With r2SCAN meta-GGA, we obtain for SrCu4Al6 in P-6m2 a ħω_p (intraband, unscreened) of 4.68 eV, a smallest eigenvalue of the unscreened plasma frequency tensor of 3.99 eV, a lowest plasmon energy ħω_pl of 14.45 eV, a −ε_1/ε_2 at 633 nm of 0.36, a solar absorptance of an opaque sample of 32 % and a T_lum (film thickness 10 nm) of 17 %.
With r2SCAN meta-GGA, we obtain for LaRu2Si2N in I4/mmm a (ρλ)_max (worst transport axis) of 39.4 ×10⁻¹⁶ Ω m².
With r2SCAN meta-GGA, we obtain for MoPt₃ in P6₃/mmc, #194 an average volume per atom of 15.3 Å³/atom.
With r2SCAN meta-GGA, we obtain for Rb3NaIr2O8 in C2/m a formation energy from the elements of -1.16 eV/atom.
Calculations on Cs₃Ac₂NpS₆ in C2/m, #12 with r2SCAN+rVV10 yield a formation energy from the elements of -2.10 eV/atom.
As measured, GaS (P63/mmc) has a smallest direct gap of 2.92 eV (modulated reflectance at room temperature). With r2SCANh, we obtain for beta-GaS (on the r2SCAN+rVV10 structure) a calculated direct gap E_g^dir of 2.85 eV.
Calculations on La₃Ga₃Al₂SnO₁₄ in P321, #150 (at 300 K) with r2SCAN meta-GGA yield a frequency ω at which the normalized cumulative κ_L of 100 nm grains reaches 50% of 96 1/cm and a frequency ω at which the normalized cumulative κ_L of 100 nm grains reaches 90% of 462 1/cm.
Calculations on CaEu₂Al₂Ge₄ in C2/m, #12 with r2SCAN meta-GGA yield a calcium electric field gradient (V_zz) of 0.68 ×10²¹ V/m², a Ca-site field-gradient asymmetry parameter of 0.17, a magnitude of C_Q(Ca) of 0.675 MHz, a highest Ca NQR frequency of 0.144 MHz, a europium electric field gradient (V_zz) of -5.45 ×10²¹ V/m² and a Eu-site field-gradient asymmetry parameter of 0.67.
With r2SCAN meta-GGA, we obtain for BaFe₂O₃ in I4₁/amd, #141 a largest altermagnetic splitting between spin-up and spin-down bands of 0.61 eV, a mean altermagnetic spin-splitting energy ⟨ΔE⟩ of 0.153 eV and an energy of the lowest non-altermagnetic order relative to the lowest altermagnetic order of 19.8 meV per magnetic atom.
Calculations on La₃Cu₂Sn₄ in C2/m, #12 with r2SCAN meta-GGA yield a La 5d contribution to N(E_F) in states per eV per La atom of 0.98, a La 4f contribution to N(E_F) in states per eV per La atom of 0.054, a Cu 3d contribution to N(E_F) in states per eV per Cu atom of 0.081, a Sn 5s contribution to N(E_F) in states per eV per Sn atom of 0.016 and a Sn 5p contribution to N(E_F) in states per eV per Sn atom of 0.16.
With r2SCAN, against HSE06's band edges, we obtain for an As-for-O substitution in Y₃ScO₆ in Ia-3, #206 a defect emission peak energy of 2.55 eV and a classical capture barrier height in the configuration coordinate diagram of 1.70 eV.
As measured, SiC (4H, P63mc) has a defect level above the valence band of 647 meV, or 0.647 eV (for B, acceptor, cubic site, photoluminescence). As measured, SiC (6H, P63mc) has a defect level above the valence band of 0.723 eV (for B, acceptor, cubic site c1). Calculations on a B-for-Si substitution in 8H-SiC (site 2b at 1/3 2/3 0.75) with HSE06 hybrid DFT (remark: further charges may be stable) yield a (0/-) level relative to the valence band maximum of 0.48 eV and a (0/-) level's depth below the conduction band minimum of 2.18 eV.